Cd2STe (space group P-4m2) by PET-OMAD-S (machine-learned potential) → volume per atom 29.2 Å^3/atom
CsCuMgTe2 (space group P3m1) by HSE → computed band gap Eg 1.77 eV
NaN3 (space group R-3m), +3% uniaxial strain along [0001] by GW (G₀W₀@PBEsol) → computed minimum direct band gap 7.745 eV
SrMn2O4 (space group P-1) by r²SCAN+U+rVV10 → computed band gap Eg 1.85 eV
Li2CuSb (space group F-43m), -2% uniaxial strain along [111] by PET-OMat-S (machine-learned potential) → volume per atom 15.7 Å^3/atom
Li4MgCo3O8 (space group R-3m) by r²SCAN+U → ρ 4.54 g/cc, decomposition energy (negative if stable) 21 meV per atom
Ca5As6P2 (space group C2/m) by r²SCAN → static dielectric constant 16.3
SrGeO2Se (space group Cm) by r²SCAN+rVV10 → magnetic moment 0.00 μB per atom
GaBAs2 (space group P-4m2), biaxially strained by -2.4% in the (001) plane by GGA-PBE → strain energy per atom 12.45 meV per atom, half-trace of the in-plane stress tensor (compression negative) -4.461 GPa
CaCrN (space group P42/mmc) by r²SCAN → ρ 3.59 g/cc, decomposition energy (negative if stable) 187 meV per atom, cohesive energy (E_coh) 4.11 eV per atom, total DOS at the Fermi energy 0.35 per eV per atom
vacancy-ordered double perovskite Tl2ZrCl6 (space group Fm-3m) by r²SCAN+rVV10 → mh* along the heaviest direction 1.60 m_e, vertical energy spacing from the valence band edge to the next band below 0.00 eV, minimum CB to CB+1 separation ΔE_min around the CBM 0.00 eV, closest approach in energy of the top valence band to the next lower band around the VBM 0.00 eV
Cs2ZrF6 (space group P-3m1) by r²SCANh → volume per atom 19.6 Å^3/atom; vs experimental value: volume 19.81 Å³/atom (diffraction)
GeAs2Te4 (space group C2/m) by r²SCAN+rVV10 → ρ 6.06 g/cc, decomposition energy (negative if stable) 15 meV per atom, cohesive energy (E_coh) 2.90 eV per atom; vs experimental value: GeAs2Te4 (trigonal, R-3m): density 6.26 g/cm³ (X-ray density)
Si3C5 (space group P-43m) by r²SCAN → volume per atom 9.2 Å^3/atom
Ba2CuZn (space group R3m) by PBEsol with the coupling to phonons → electronic specific heat coefficient γ 11.17 mJ/(mol K²)
PbPtSe (space group P3121) by GGA-PBEsol → volume per atom 22.8 Å^3/atom
Zr5SiSb3 (space group P63/mcm) by PBEsol, quasi-harmonic to first order → αL (directional mean, 300 K, PBEsol) 9.1 10⁻⁶/K, mean linear CTE (300–1000 K, PBEsol) 9.6 10⁻⁶/K, thermodynamic Gruneisen parameter γth from PBEsol at T = 300 K 1.77, PBEsol thermal pressure coefficient at 300 K 3.40 MPa/K
AlB2N3 (space group I-4m2), biaxially strained by -1% in the (100) plane by PBEsol+D3(BJ) (remark: doubtful) → harmonic mean of the directional hole effective masses 0.809 m_e
Y2PdIn (space group Fm-3m) by r²SCAN → magnetic moment 0.00 μB per atom
normal spinel MgAl2O4, biaxially strained by -3% in the (001) plane by TPSS (remark: doubtful) → harmonic mean of the directional hole effective masses 1.988 m_e
wurtzite SiC by GGA-PBEsol → stiffness matrix element C33 546.0 GPa, stiffness matrix element C44 150.1 GPa, Hill-averaged Poisson ratio 0.175, HV (empirical estimate) 27.89 GPa, longitudinal sound velocity vl (polycrystalline) 12.07 km s⁻¹, shear sound speed (polycrystalline) 7.572 km s⁻¹; vs experimental value: SiC (4-layer polytype, P63mc): Knoop hardness 23.98 GPa (ceramic, 300 g load, mixed 4H/6H, powder with 1.69 wt% O); SiC (phase not stated): Poisson's ratio 0.17 (dense ceramic), longitudinal speed of sound 12000 m/s (ceramic, sintered), transverse speed of sound 7750 m/s (ceramic, ultrasonic pulse-echo)
SiSeS (space group Pna21) by r²SCAN+rVV10 → E_f -0.59 eV per atom
delta′-NbN (space group P63/mmc) by r²SCAN → magnetic moment 0.00 μB per atom
breithauptite (NiSb), -1.5% axial strain in the [0001] direction by DFT-LDA → volume per atom 16.2 Å^3/atom; vs experimental value: unstrained NiSb (P63/mmc): volume 17.28 Å³/atom (diffraction)
Ti3Co2H10 (space group I4/mmm) by r²SCAN → ρ 4.66 g/cc, decomposition energy (negative if stable) 80 meV per atom, cohesive energy (E_coh) 3.37 eV per atom, total DOS at the Fermi energy 0.29 per eV per atom
SrCu2Ga (space group R-3m), Cd substituting for Ga, 25% Cd by r²SCAN+rVV10 → electronic density of states near the Fermi level (within about 0.4 eV) 0.443 states/eV per atom
Ni3Cr2O6 (space group C2/m), element: Cr by PBEsol+U+V (U and V by linear response) → largest magnetic moment on any atom calculated with PBEsol+U+V 2.58 Bohr magnetons
LuNiSb (space group F-43m), on the lattice of TiNiSb by SCAN → computed minimum direct band gap 1.668 eV
TaTiCo6 (space group P-6m2) by EAM (force field) → lowest zone-center optical phonon frequency (negative if imaginary) 97.67 cm⁻¹
AlBN2 (space group P3m1), -2.25% axial strain in the [1-100] direction by GW (G₀W₀@PBE) → computed band gap Eg 5.41 eV
rutile GeO2 by GGA-PBE → volume per atom 9.8 Å^3/atom; vs experimental value: volume 9.20 Å³/atom (diffraction)
Li2NiMnO4 (space group P1) by r²SCAN+U → magnetic moment 0.38 μB per atom